Calculated properties

We ran r2SCAN on CeCo5P3 [Cmcm, no. 63] and found that its mass density is 7.65 g/cm³, its cohesive energy is 4.92 eV atom⁻¹ and its total density of states (TDOS) at EF is 0.52 per eV per atom.

When HfRh3 [Pm-3m] (-3.6% biaxial strain in the (001) plane) is calculated with MACE-MPA-0 (machine-learned potential), the V/N is 14.9 Å³/atom. Experiment gives unstrained HfRh3 (Pm-3m) a volume of 14.96 Å³/atom (diffraction).

We ran MACE-MPA-0 (machine-learned potential) on Ga2GeSiO7 [Cm, no. 8] and found that its lowest ω_opt(Γ) (< 0 if imaginary) is -34.66 1/cm.

When CsK2Au3Sb2 [R-3m, no. 166] is calculated with r2SCAN+rVV10, the heat of formation is -0.54 eV atom⁻¹.

We ran PBE on Mn2As2O7 [C2, no. 5] and found that its total magnetic moment per atom is 0.00 Bohr magnetons per atom.

We ran PBE on TaIrCo2 [P4/mmm, no. 123] and found that its V/N is 13.2 Å³/atom.

We ran HSE06 on BePO3F [P31c, no. 159] and found that its total magnetic moment per atom is 0.00 Bohr magnetons per atom.

We ran r2SCAN, for the best-conducting or the mean polarisation on ZrReBe [Pnma, no. 62] and found that its energy of the first plasmon for the polarisation of highest conductivity or averaged over polarisations is 20.68 eV.

When AgCuSi [P6_3/mmc, no. 194] is calculated with PET-MAD-S 1.6 (machine-learned potential), the elastic stiffness constant C44 is 2.49 GPa and the Poisson's ratio (Hill) is 0.445.

We ran HSE06 on PbF2 [P-62m, no. 189] and found that its computed minimum direct band gap is 4.52 eV, its mass density is 8.60 g/cm³ and its decomposition energy ΔEd (compound minus competing phases) is 46 meV/atom. When PbF2 (CaF2 type, Fm-3m) is measured, the band gap is 5.0 eV (approximate). When PbF2 (phase not stated) is measured, the density is 8.24 g/cm³ (293 K, one of two values).

We ran strained cells' stresses (r2SCAN) on CuBe2BS4 [I-42m, no. 121] (temperature: 300, bands: hse06, carriers: holes, doping: 19) and found that its longitudinal modulus CL as entered in AMSET is 202 GPa.

When Ge2SiC [P-4m2, no. 115] ((001) biaxial strain, ε = -3%) is calculated with PET-OMat-S (machine-learned potential), the energy difference ΔE with respect to the unstrained lattice is 16.73 meV/atom and the average of the two in-plane principal stresses (tension taken as positive) is -5.374 GPa.

When LuCo [Pm-3m, no. 221] is calculated with LDA, the mass density is 12.35 g/cm³ and the total density of states (TDOS) at EF is 0.58 per eV per atom.

We ran VASP (PBEsol) on ZnTe with 10% CdTe, doped with 10^17.5 cm⁻³ As, grown at 500 °C with anion share 0.5 and found that its log10 p (cm^-3) is 17.46 and its thermodynamic supersaturation is -0.520 eV.

We ran PBE on La3Y [Pm-3m, no. 221] and found that its computed band gap Eg is 0.00 eV. Experiment gives La3Y (hexagonal) a band gap of 0 eV (a metal, no gap).

When Cu2MgSiS4 [Cmcm, no. 63] is calculated with r2SCAN, the mass density is 3.28 g/cm³ and the cohesive energy is 4.04 eV atom⁻¹. As measured, Cu2MgSiS4 (orthorhombic, Pmn21) has a density of 3.392 g/cm³ (from X-ray cell).